Calculated properties

Formula  Space group  Method  Refractive index anisotropy (Δn)  Refraction index  experiment
dysprosium oxide  Ia-3  PBE0, of the electrons alone, at long wavelengths  0.000  1.892  refractive index 1.9757 (cubic, single crystal, at 589 nm, 298 K)
Li7BiO6  R3  r2SCANh, of the electrons alone, at long wavelengths  0.062  1.794  -
orthorhombic copper zinc silicon selenide  -  r2SCANh, of the electrons alone, at long wavelengths  0.084  2.678  -
lithium metavanadate  Cc  r2SCAN, of the electrons alone, at long wavelengths  0.135  1.682  -
Cu2HfO3  Pmmn  r2SCAN+U, of the electrons alone, at long wavelengths  0.029  2.350  -
Sn6SiO8  F-43m  r2SCANh, of the electrons alone, at long wavelengths  0.000  2.184  -
NdY2Ta3O12  C2/c  r2SCAN, of the electrons alone, at long wavelengths  0.112  2.070  -
Ba5In4Sb6  Pmmn  r2SCAN, of the electrons alone, at long wavelengths  0.147  3.498  -
AlVO3  R-3  HSE06, on the structure from r2SCAN+U, of the electrons alone, at long wavelengths  0.131  2.067  -
zircon-type lutetium phosphate  I41/amd  r2SCAN, of the electrons alone, at long wavelengths  0.095  1.779  refractive index 1.855 (at 589 nm, along c)
cadmium thiogallate (CdGa2S4)  -  r2SCAN, of the electrons alone, at long wavelengths  0.006  2.315  refractive index 2.3 (in the basal plane)
Ga2Nb4O13  C2/m  r2SCAN, of the electrons alone, at long wavelengths  0.083  2.117  -